Computed values

## Ta2N (P-31m)
DFT (r2SCAN) results
ΔH$_{f}$: -1.03 eV/atom
measured: formation enthalpy -270.7 kJ/mol (298.15 K, combustion bomb calorimetry)

## GeH$_{3}$BrClF (Pnma, No. 62)
r2SCAN+rVV10 results
ΔH$_{f}$: -0.47 eV/atom

## NaLi2Ru6O12 (P-6)
DFT (r2SCAN) results
ΔH$_{f}$: -1.30 eV/atom

## Sc$_{4}$Pb$_{3}$O$_{9}$ (R3, No. 146)
SevenNet-0+D3(BJ) (machine-learned potential) results
ΔH$_{f}$: -2.66 eV/atom

## Ba6Ca7 (R-3m)
DFT (r2SCAN) results
ΔH$_{f}$: -0.01 eV/atom

## ZrHf$_{5}$N$_{6}$ (C2/m, No. 12)
DFT (r2SCAN) results
ΔH$_{f}$: -1.93 eV/atom

## C$_{10}$H$_{7}$O$_{5}$W (P$\bar{1}$, No. 2)
r2SCAN+rVV10 results
ΔH$_{f}$: -0.37 eV/atom

## Zn$_{2}$Au$_{2}$Li (C2/m, No. 12)
DFT (r2SCAN) results
ΔH$_{f}$: -0.37 eV/atom

## Mg2PdIn5 (Cmcm)
DFT (r2SCAN) results
ΔH$_{f}$: -0.23 eV/atom

## Cs$_{3}$Sb$_{2}$Br$_{6}$Cl$_{3}$ (P$\bar{3}$m1, No. 164)
r2SCAN+rVV10 results
ΔH$_{f}$: -1.47 eV/atom

## Pt$_{2}$V (I4/mmm, No. 139)
DFT (PBEsol) results
ΔH$_{f}$: -0.44 eV/atom
measured: Pt2V (Immm): formation enthalpy -111.6 kJ/mol (direct synthesis calorimetry at 1473 K)

## PtNi$_{2}$Co$_{3}$ (C2/m, No. 12)
DFT (r2SCAN) results
ΔH$_{f}$: -0.06 eV/atom

## Sn$_{4}$CdSe$_{5}$ (I4/m, No. 87)
DFT (r2SCAN) results
remark: doubtful: it includes the strain energy of another functional's geometry
ΔH$_{f}$: -0.44 eV/atom

## ScHfRuGa (P4mm)
DFT (r2SCAN) results
ΔH$_{f}$: -0.68 eV/atom

## AlNi$_{5}$Re (P4/mmm, No. 123)
PET-OMat-S (machine-learned potential) results
ΔH$_{f}$: -0.05 eV/atom

## ZrMnRuRh (F-43m)
DFT (r2SCAN) results
ΔH$_{f}$: -0.56 eV/atom

## LuHg$_{2}$AgSe$_{2}$S$_{2}$ (Cm, No. 8)
hybrid DFT (HSE06) results
ΔH$_{f}$: -0.77 eV/atom

## MoBa$_{3}$O$_{6}$ (R$\bar{3}$, No. 148)
DFT (r2SCAN) results
ΔH$_{f}$: -2.75 eV/atom

## PdHf (P4/nmm, No. 129)
PBEsol+SOC results
ΔH$_{f}$: -0.63 eV/atom
measured: PdHf (Cmcm): formation enthalpy -134.8 kJ/mol (high-temperature mixing calorimetry at 1400 K)

## CaSr$_{2}$Ba$_{6}$ (P2$_{1}$/m, No. 11)
DFT (r2SCAN) results
ΔH$_{f}$: -0.05 eV/atom

## InCo$_{6}$N$_{3}$ (Cmmm, No. 65)
DFT (r2SCAN) results
ΔH$_{f}$: 0.04 eV/atom

## η-carbide-type Ni$_{2}$Ti$_{4}$O
revPBE+D3 results
ΔH$_{f}$: -1.08 eV/atom

## Pd$_{7}$Sr (Fm$\bar{3}$m, No. 225)
DFT (PBEsol) results
ΔH$_{f}$: -0.14 eV/atom

## Al$_{4}$AgK$_{3}$O$_{8}$ (P2$_{1}$/c, No. 14)
r2SCAN+rVV10 results
ΔH$_{f}$: -2.67 eV/atom